In the gas phase, plutonium (Pu) has a first ionisation energy of 6.03 eV as a free atom.

The first ionisation energy of terbium (Tb) is 5.86 eV.

The first ionisation energy of nickel (Ni) is 7.64 eV.

The first ionisation energy of the osmium (Os) atom is 8.44 eV.